1. cubic TaN (100) on Lu2O3 (100): r²SCAN+rVV10 (remark: this method failed a lab check: work of separation) work of separation 1.79 J/m²
2. Sc6NiCu5 in Cmmm: r²SCAN reflectance (450 nm) 32 %, reflectance (550 nm) 36 %, reflectance (633 nm) 45 %, reflectance (650 nm) 48 %
3. RaLa2Mn2O7 in I4/mmm, #139: r²SCAN Curie temperature 404 K, mean field temperature 744 K, Curie Weiss temperature 744 K, magnon bandwidth 190 meV
4. AgBi2Se3Cl in P2_1/m, #11, Cl-on-Se antisite, 2e (0.2, 0.25, 0.66): HSE transition level above valence band (+1/0) 1.10 eV, transition level below conduction band (+1/0) 0.00 eV
5. ordered Mg0.2Zn0.8S in P3m1, #156: r²SCAN nearest neighbours (Zn–S) 2.33 Å, nearest neighbours (Mg–S) 2.39 Å
6. NaLuO2 in R-3m: r²SCAN with spin–orbit coupling valence spin splitting 0.00 meV, valence spin splitting coefficient α 0.00 eV Å, conduction spin splitting 0.00 meV, conduction spin splitting coefficient α 0.00 eV Å
7. interface of HgZnS (Hg fraction 0.5625) with MgS, strained to ZnS0.0625Se0.9375 (001): HSE06 with spin–orbit coupling electron barrier from the first layer into the second 1.789 eV, hole barrier from the first layer into the second 1.361 eV, computed first layer's gap 1.395 eV, computed second layer's gap 4.545 eV
8. Zn7S2Se3Te2 in R3m, #160: Stillinger-Weber (force field) lowest optical phonon at the zone centre (negative if imaginary) 33.05 cm⁻¹
9. AgAl3In2Se8 in P-4, #81: AK13 mean electronic relative permittivity 5.318, long-wavelength refractive index (mean over directions) 2.306
10. Tl3TaSeS3 in R3m, #160: r²SCAN+rVV10 field gradient Vzz (Se) -2.64 ×10²¹ V/m², field gradient's asymmetry (Se) 0.00, field gradient Vzz (S) -2.65 ×10²¹ V/m², field gradient's asymmetry (S) 0.46, quadrupole coupling size (S) 4.44 MHz, highest NQR line (S) 2.30 MHz
11. InHfTe2 in P-3m1, #164: r²SCAN+rVV10 states at the Fermi level per eV per atom of its element (In 5s) 0.044, states at the Fermi level per eV per atom of its element (In 5p) 0.36, states at the Fermi level per eV per atom of its element (Hf 5d) 0.81, states at the Fermi level per eV per atom of its element (Te 5s) 0.014, states at the Fermi level per eV per atom of its element (Te 5p) 0.077
12. Na5Sm4Si4O16F in I-4, #82: r²SCAN (remark: signs depend on the cell's orientation) ions' part of the Pockels coefficient (r63) 0.28 pm/V, ions' part of the Pockels coefficient (r41) 0.22 pm/V, ions' part of the Pockels coefficient (r51) -0.06 pm/V, ions' part of the Pockels coefficient (r13) -0.13 pm/V
13. LiBeSbO4 in Pnma, #62: r²SCAN+rVV10 volume 9.4 Å³/atom
14. arsenic trioxide in P-42_1c, #114: GGA-PBEsol bulk modulus 13 GPa; vs lab value: As2O3 (P21/c): bulk modulus 21 GPa (synchrotron powder diffraction in helium to 30 GPa)
15. C8H8Br2CoN2S2 in C2/c, #15, (11-1) face, H-terminated, with H and C beneath, from the bulk band edges: HSE surface electron affinity 3.77 eV
16. TaNbO2N2 in C2/m, #12: r²SCAN shear modulus 75.8 GPa, Young's modulus 204 GPa, Poisson ratio 0.35, density 6.84 g/cm³, hydrostatic bulk modulus 220 GPa, universal anisotropy index 0.97
17. La6N5F in C2/m: r²SCAN permittivity at 633 nm (ε1) 2.7, permittivity at 633 nm (ε2) 0.75
18. Rb3TlPu3Se8 in R-3m, #166: r²SCAN+rVV10 computed band gap with spin-orbit coupling 0.00 eV
19. cadmium sulfide in P6_222, #180, H interstitial defect: a hydrogen-like model (on r²SCAN's band mass) (remark: a hydrogen-like estimate) defect's donor level, below the conduction-band bottom 0.00 eV, defect's deepest level, from the nearer band edge 0.00 eV
20. V11Co in Immm, #71, -2.4% uniaxial strain parallel to [001]: HISS density of states within about 0.4 eV of the Fermi level 0.867 states/eV per atom
21. YAgIn in P6_3/mmc, #194: r²SCAN interband ε2 (0.5 eV) 17, interband ε2 (0.75 eV) 16, interband ε2 (1 eV) 21, interband ε2 (1.25 eV) 17, interband ε2 (1.5 eV) 18, interband ε2 (2 eV) 11
22. iridium ditelluride in P-3m1, #164: r²SCAN superconducting temperature at other mu star (0.10) 6.2 K, superconducting temperature at other mu star (0.16) 3.9 K
23. Sc4HgS2 in Cmcm: r²SCAN volume 20.2 Å³/atom
24. Ba3P3N7 in P2/c, #13, 600 K: r²SCAN cubic forces at classical thermal displacements percent of harmonic 18, four phonon percent of heat carrying phonons scattering 7, tunnelling percent of conductivity 10
25. LiYPdGe in F-43m, #216: PBEsol+DMFT largest lasting moment of a d shell in the paramagnet 0.000 μB, largest instantaneous moment of a d shell 0.770 μB
26. Ca12RhV7O32 in P1: r²SCAN density 3.64 g/cm³, energy above competing phases 23 meV/atom, cohesive energy 5.89 eV/atom
27. ScMnP in P-62m: r²SCAN net magnetic moment 0.97 μB/atom
28. PtN2S2 in C2/m, #12, mobile electrons: r²SCAN with spin–orbit coupling highest power factor over relaxation time (300 K) 76 ×10¹⁰ W/(m K² s), highest power factor over relaxation time (600 K) 120 ×10¹⁰ W/(m K² s), highest power factor over relaxation time (900 K) 130 ×10¹⁰ W/(m K² s)
29. ordered CaI1.5Br0.5 in P-3m1, #164: r²SCAN+rVV10 mean electron effective mass 0.94 m_e
30. Ba4PBiO in I4mm, +0.75% shear strain between [100] and [001]: SevenNet-l3i5+D3(BJ) (machine-learned potential) lowest optical phonon at the zone centre (negative if imaginary) 30.57 cm⁻¹
31. Tb2Rh3Si5 in C2/c: r²SCAN nearest neighbours (Rh–Si) 2.36 Å, nearest neighbours (Tb–Si) 2.98 Å
32. C12H9CoO4 in C2/c, #15: HSE computed least direct gap 4.10 eV, computed band gap with spin-orbit coupling 4.09 eV